Formula  Symmetry  System  Method  Remark  Result  measured
Zr7Te  Fm-3m  -  r²SCAN  -  field gradient Vzz (Te) 0.00 ×10²¹ V/m²  -
Nb2Co2SiGe  P21/m  periodic 2/2 multilayer  MACE-MPA-0 (machine-learned potential)  -  formation energy -0.60 eV per atom  -
hexagonal V2AlC(0001) on top of PbFCl-type LaSF(001)  -  -  r2SCAN+rVV10  this method failed a lab check: work of separation  work of separation 2.53 J/m²  -
CaV2O4  P21/m  -  r2SCAN+U  -  bulk modulus 132 GPa  -
Ce2O2Te  I4/mmm  (103) slab, O termination above Ce  r²SCAN  -  surface energy 0.68 J/m²  -
Li3BN2  P21/c  conduction electrons  r2SCAN with spin–orbit coupling  -  highest power factor over relaxation time (300 K) 9.0 ×10¹⁰ W/(m K² s); highest power factor over relaxation time (600 K) 23 ×10¹⁰ W/(m K² s); highest power factor over relaxation time (900 K) 40 ×10¹⁰ W/(m K² s)  -
Cs2AgInCl6 double perovskite  Fm-3m  -  rVV10  -  lattice constant a 10.540 Å  a = 10.469 Å (213 K, diffraction)
C-type Sc2O3  -  O vacancy paired with N replacing O  HSE  -  net spin moment (charge +4) 1 μB; net spin moment (charge +2) 1 μB; net spin moment (charge +1) 0 μB; net spin moment (charge 0) 1 μB; net spin moment (charge -1) 0 μB  -
Mg6In2Al  C2/c  -  r²SCAN  -  states at the Fermi level 0.42 per eV per atom  -
CaV3O8  C2/m  -  r2SCAN+U  -  elastic constant (C11) 93.4 GPa; elastic constant (C12) 54.7 GPa; elastic constant (C13) 33.8 GPa; elastic constant (C22) 198 GPa; elastic constant (C23) 63.1 GPa; elastic constant (C33) 108 GPa  -
Ca3HgF8  Pm-3m  -  r²SCAN  -  volume 13.7 Å³ per atom  -
La3Pt8Au  R3m  -  r²SCAN  -  plasma frequency 3.45 eV; rms Fermi velocity 3.85 ×10⁵ m/s; resistivity times mean free path 17.3 ×10⁻¹⁶ Ω m²; lowest plasma frequency 3.37 eV; highest plasma frequency 3.49 eV; resistivity times mean free path along best axis 16.2 ×10⁻¹⁶ Ω m²  -
Mn2SnS6  C2/m  temp. 300 K  r2SCAN+rVV10  -  lattice thermal conductivity within one 100 nm grain (a) 2.4 W/(m K); lattice thermal conductivity within one 100 nm grain (b) 15 W/(m K); lattice thermal conductivity within one 100 nm grain (c) 4.3 W/(m K)  -
TlAgCeCl6  P-31c  -  r2SCAN+rVV10  -  nearest neighbours (Ce–Cl) 2.64 Å; nearest neighbours (Ag–Cl) 2.72 Å; nearest neighbours (Tl–Cl) 3.11 Å  -
HfO2 with a CuNi overlayer  -  -  r2SCAN with HSE06 band edges  a learned potential made the glass; doubtful  hole barrier 3.737 eV  -
La5In2Bi  I4/mcm  -  r²SCAN  -  nearest neighbours (In–In) 3.24 Å; nearest neighbours (La–In) 3.30 Å; nearest neighbours (La–Bi) 3.44 Å  -
rutile NbO2  -  without spin polarization  r²SCAN  -  Young's modulus 268 GPa  -
SrV2O6  Pnma  -  r²SCAN  -  highest mode slope 1.7 cm-1/GPa; highest mode Gruneisen parameter 0.12; least Gruneisen parameter of modes from 50 cm-1 -0.37; bulk modulus 78 GPa  -
Pd2CrO6  P-1  -  r2SCAN+rVV10 shifted to the HSE06 gap  -  refractive index at 589 nm (at 43° from b) 2.40; refractive index at 589 nm (at 47° from b) 3.42; refractive index at 589 nm (at 5° from a) 5.14  -
CsYbI3  Pnma  -  r2SCAN+rVV10  -  bulk modulus 19 GPa  -
RbNdSe4  P4/nbm  -  HSE  4f levels left out  calculated band gap 1.34 eV  -
K2Zn2ZrS5  Cmc21  -  r²SCAN  -  formation energy -1.39 eV per atom  -
CuGaGeS4  I-4  p-type carriers  HSE06 with spin–orbit coupling  -  Seebeck coefficient at 300 K (doping 1e+18 per cm³) 654 μV/K; Seebeck coefficient at 300 K (doping 1e+19 per cm³) 456 μV/K; Seebeck coefficient at 300 K (doping 1e+20 per cm³) 264 μV/K; Seebeck coefficient at 300 K (doping 1e+21 per cm³) 102 μV/K  -
Sr3V2O8  R-3m  electrons  r2SCAN with spin–orbit coupling  -  Seebeck coefficient at 300 K (doping 1e+18 per cm³) -694 μV/K; Seebeck coefficient at 300 K (doping 1e+19 per cm³) -496 μV/K; Seebeck coefficient at 300 K (doping 1e+20 per cm³) -300 μV/K; Seebeck coefficient at 300 K (doping 1e+21 per cm³) -120 μV/K  -